formula  space group  system  method  remark  result  expt.
In2O3Ti  Pnma, #62  -  r2SCAN+U  -  calculated min. direct gap 1.40 eV  -
Al2Se3  Cc  -  r2SCAN+rVV10 with HSE06 band edges  only lower bounds  p-type Fermi-level pinning energy relative to the valence band maximum 0.00 eV; n-type doping limit below the CBM -0.03 eV  -
ScPt5P  P4/mmm  -  HSE06  -  calculated band gap in the presence of spin-orbit coupling 0.00 eV  -
Br8PuSn2Tl  P2/m, #10  -  HSE06  -  calculated band gap Eg 2.6 eV  -
C10H20Cl2N4Pd  P21/c, #14  -  r2SCAN+rVV10  -  calculated band gap Eg 2.3 eV  -
GaLaNi  Pnma, #62  -  r2SCAN  -  n(Ga 4s) per atom summed over filled states 1.2; mean energy of the filled gallium 4s states measured from the Fermi level -6.43 eV; n(Ga 4p) per atom summed over filled states 2.2; mean energy of the filled gallium 4p states measured from the Fermi level -2.21 eV  -
stannite CdCu2S4Sn  I-42m, #121  Cu antisite on the Sn site, optimal growth conditions for forming the defect  r2SCAN with HSE06 band edges  -  E_form at the VBM (q = -3) 4.96 eV  -
La2Rh4Sb3Zn  P-4m2, #115  -  r2SCAN  metallic, and in good metals electrons carry most of the heat  ratio of bulk modulus to shear modulus 3.87; vl 4.32 km/s; sound velocity vT (shear mode) 1.89 km/s; mean acoustic wave velocity 2.14 km/s; Debye temp. 231 K; amorphous limit of the lattice thermal conductivity 0.59 W/(m·K)  -
RuYZn  Imma, #74  -  r2SCAN  -  Vzz at the Y nucleus -2.43 ×10²¹ V/m²; electric field gradient asymmetry η at the yttrium nucleus 0.30; Vzz at the Ru nucleus -5.17 ×10²¹ V/m²; electric field gradient asymmetry η at the ruthenium nucleus 0.23; Ru quadrupolar coupling magnitude 57.5 MHz; maximum ruthenium nuclear quadrupole resonance (NQR) frequency 17.1 MHz  -
CuNiRuTa  Pmmm, #47  -  HISS  -  compression modulus 247 GPa  -
MgNY2  Cmcm, #63  non-spin-polarized  r2SCAN  -  mass density 4.23 g/cm³; E_coh 4.65 eV per atom; Fermi-level density of states 0.591 per eV per atom  -
rock-salt SeSn  Fm-3m, #225  -  LDA  -  average volume per atom 26 Å3/atom  volume 27.27 Å³/atom (diffraction)
CoIrMnNb  Pmmm, #47  -  r2SCAN  -  mean interband ε″ (800–2500 nm) 24  -
TiRuSi  Pnma  -  r2SCAN  -  F_vib including zero-point energy at 50 K 46 meV/atom; F_vib including zero-point energy at 100 K 44 meV/atom; F_vib including zero-point energy at 200 K 32 meV/atom; F_vib including zero-point energy at 298 K 11 meV/atom; F_vib including zero-point energy at 600 K -95 meV/atom; F_vib including zero-point energy at 1000 K -294 meV/atom  -
Fe5Ni4Si3  Imm2, #44  Imm2 atomic arrangement with 67% mixed pairs  PBEsol  -  calculated band gap Eg 0.0 eV  -
GaNbO4  P2/c  -  r2SCAN  -  electron polaron coupling constant α 2.41; e⁻ polaron binding energy 205 meV; electron-polaron mass m_pol 2.0 m_e; average ħω_LO 82 meV  -
K3LaNd2O6  C2/m  -  r2SCAN  -  dNN(Nd–O) 2.41 angstrom; dNN(La–O) 2.45 angstrom; dNN(K–O) 2.81 angstrom  -
AgLa2Rh  R-3m, #166  -  r2SCAN  -  dNN(La–Rh) 2.89 angstrom; dNN(La–Ag) 3.26 angstrom  -
Hf2N4WZr  P3m1, #156  -  mBEEF  -  enthalpy of formation -1.3 eV per atom  -
Cu2Ga7Y3  Cmmm, #65  -  r2SCAN  -  red-green coordinate a* minus yellow-blue coordinate b* 0.8  -
Cs2PbO3  Cmcm  -  r2SCAN  -  modulus of rigidity 12.6 GPa; elastic modulus 34.4 GPa; lateral contraction ratio ν 0.36; mass density 6.37 g/cm³; modulus of hydrostatic compression 41.7 GPa; universal anisotropy index (5G_V/GR + KV/KR − 6) 8.7  -
Cu3Nb2O8  P-1, #2  for T = 600 K  r2SCAN  -  frequency below which phonons contribute 50% of κL 58 cm-1; frequency below which phonons contribute 90% of κL 292 cm-1  -
AlLa2O6Sc  P21/c, #14  La antisite on the Sc site, optimal growth conditions for forming the defect  r2SCAN with HSE06 band edges  further charges may be stable  ΔHf (EF = E_VBM + Eg/2) 2.68 eV  -
ordered AgI0.25Br0.25Cl0.5  I-4, #82  -  HSE06  -  calculated min. direct gap 2.49 eV; calculated band gap in the presence of spin-orbit coupling 2.39 eV; calculated smallest direct gap including spin–orbit coupling (SOC) 2.39 eV  -
Sc2WB6  P6/mmm  -  HSE06  doubtful: it includes the strain energy of another functional's geometry  enthalpy of formation -0.8 eV per atom  -
Cl2S4Sc5  P3m1, #156  -  isotropic Eliashberg theory in r2SCAN  -  Tc (isotropic Migdal–Eliashberg) 6.1 K  -
Co5TaZn4  P4/mmm, #123  -  HSE06  doubtful: the cell isn't fully relaxed  calculated band gap Eg 0.0 eV  -
Cl6LiMnNa  P312, #149  -  r2SCAN+U  -  distance to the convex hull 27 meV/atom; mass density 2.42 g/cm³  -
ordered Mg0.25Zn0.5Hg0.25S0.25Se0.75  Pm, #6  -  PBEsol  -  enthalpy of formation -0.7 eV per atom  -
Al2O9Sr3Ta  P-3m1, #164  -  r2SCAN  -  enthalpy of formation -3.2 eV per atom  -
Ba2Sb  Cmcm, #63  -  r2SCAN+rVV10  -  Drude plasma frequency 1.26 eV; rms band velocity at the Fermi level 3.15 ×10⁵ m/s; ρλ 102 ×10⁻¹⁶ Ω m²; minimum unscreened plasma frequency 1.16 eV; largest intraband plasma frequency 1.31 eV; ρλ product along the best axis 89.5 ×10⁻¹⁶ Ω m²  -
Al4CuPt5  P4/mmm, #123  -  HSE06  -  enthalpy of formation -1.0 eV per atom  -